Simulation summary

When F_{O} in Bi3TaO7 (P-1) (2i site at (0.47, 0.38, 0.69), under the growth conditions most favorable for the defect) is calculated with r2SCAN with HSE06 band edges (remark: further charges may be stable), the defect formation energy E^f for a mid-gap Fermi level is 0.07 eV.

When TiRuP (P-62m) is calculated with DFT-r2SCAN, the rms thermal displacement of Ti atoms parallel to c at 298 K is 0.074 Å, the rms vibrational amplitude of titanium in a direction perpendicular to c at 298 K is 0.072 Å, the rms thermal displacement of Ru atoms parallel to c at 298 K is 0.096 Å, the rms vibrational amplitude of ruthenium in a direction perpendicular to c at 298 K is 0.056 Å, the rms thermal displacement of P atoms parallel to c at 298 K is 0.066 Å and the rms vibrational amplitude of phosphorus in a direction perpendicular to c at 298 K is 0.070 Å.

When Sc2MnPt3Si4 (P-4m2) is calculated with DFT-r2SCAN, the per-atom electron population of the occupied Sc(3d) states is 1.8, the centre of gravity of the occupied Sc 3d states with respect to the Fermi energy is -2.21 eV, the per-atom electron population of the occupied Mn(3d) states is 5.7, the centre of gravity of the occupied Mn 3d states with respect to the Fermi energy is -3.02 eV, the per-atom electron population of the occupied Pt(5d) states is 8.9 and the centre of gravity of the occupied Pt 5d states with respect to the Fermi energy is -4.76 eV.

We ran DD-RSH-CAM on interstitial H in BaB2Se4 (Cc) and found that its transition level ε(+1/-1) measured from the VBM is 1.42 eV and its transition level ε(+1/-1) measured down from the CBM is 2.02 eV.

We ran r2SCAN+rVV10 on monolayer SnSe on TiS2 and found that its ideal work of separation (unrelaxed) is 0.405 J m⁻², its interfacial separation d_int is 3.057 Å, its WF of the contact is 5.912 eV and its shift of the vacuum level caused by the 2D overlayer is -1.036 eV.

When alpha-OsP4 (P2_1/c) is calculated with DFT-HSE06, the calculated energy band gap is 1.27 eV. In the lab, OsP4 (P21/c) shows a band gap of 0.4 eV (r, CdP4 type, powder, 300 to 500 K, thermal gap, twice the resistivity activation energy, resistivity vs temperature).

We ran DFT-HSE06 on Sr2MgSb2 (Cmc2_1) (uniaxial strain ε = -0.8% along [001]) and found that its calculated energy band gap is 1.40 eV.

We ran DFT-r2SCAN on Sr3Ce2NpN6 (C2/m) and found that its saturation magnetisation μ_0M_s is 0.17 T and its spin polarization at E_F is 98 %.

We ran DFT-r2SCAN on Sc7Al (Fm-3m) and found that its Im ε_inter at ħω = 0.5 eV is 91, its Im ε_inter at ħω = 0.75 eV is 65, its Im ε_inter at ħω = 1 eV is 40, its Im ε_inter at ħω = 1.25 eV is 31, its Im ε_inter at ħω = 1.5 eV is 22 and its Im ε_inter at ħω = 2 eV is 11.

We ran HSE06+SOC on electrons in orthorhombic PdS2 (Pbca) and found that its S at carrier concentration 1e+18 cm⁻³ and T = 900 K is -304 uV/K, its S at carrier concentration 1e+19 cm⁻³ and T = 900 K is -507 uV/K, its S at carrier concentration 1e+20 cm⁻³ and T = 900 K is -324 uV/K and its S at carrier concentration 1e+21 cm⁻³ and T = 900 K is -146 uV/K.

We ran DFT-r2SCAN on a (10-1) slab of Nb12WO33 (C2) and found that its surface ionization potential is 5.92 eV.

When SrMn2F6 (P-31m) is calculated with r2SCAN+U, the m* of holes parallel to the (001) plane is 6.1 m_0.

We ran HSE06+SOC on the junction between GaAs and MgS on GaAs(110) (remark: this method failed a lab check: barrier for electrons) and found that its conduction band offset ΔE_c (positive if lower in the first layer) is 0.534 eV.

We ran DFT-r2SCAN on Sr5Al9 (R-3m) and found that its wavelength at the reflectance minimum is 650 nm and its reflectivity at the dip wavelength is 53 %.

When ordered VGa0.25Al0.75 (C2/m) is calculated with r2SCAN+SOC, the MCA constant is 0.27 MJ/m³ and the magnetic anisotropy ΔE is 0.049 meV per magnetic atom.

We ran DFT-r2SCAN on Ba3Nb16O23 (Cmmm) and found that its magnetic moment is 0.00 μB per atom.

We ran DFT-r2SCAN on Sr8PtAgAu2 (P2/m) and found that its average QTAIM charge of Sr is 1.15 e, its average QTAIM charge of Pt is -2.54 e, its average QTAIM charge of Ag is -2.04 e and its average QTAIM charge of Au is -2.30 e.

When Y2ScAu6 (C2/m) is calculated with DFT-r2SCAN, the mean atomic volume is 20.3 A^3/atom.

When the Bi2Te2Se/MoSe2 vdW heterojunction is calculated with HSE06 with r2SCAN's spin-orbit shift, the calculated E_g(bottom layer) is 1.79 eV.

When Mg6Zn7InTe7Se7 (R3) is calculated with HSEsol, the mean atomic volume is 27.4 A^3/atom.

We ran optB86b-vdW on PdSe (P4_2/mbc) and found that its unit-cell edge length a is 11.700 Å and its lattice constant c is 7.055 Å. As measured, it has a = 11.565, c = 6.998 Å (153 K, diffraction).

We ran DFT-r2SCAN on CdHg4Zn3Se8 (R3m) (remark: without LO-TO splitting) and found that its highest-frequency Γ mode without LO–TO splitting is 225 1/cm.

When TiTaSb (I4/mmm) is calculated with DFT-r2SCAN, the mean atomic volume is 19.4 A^3/atom.

When Ni2V3W(PO4)6 (P1) is calculated with r2SCAN+U, the single-crystal elastic constant C45 is -8.1 GPa, the single-crystal elastic constant C46 is 4.5 GPa and the single-crystal elastic constant C56 is 5.6 GPa.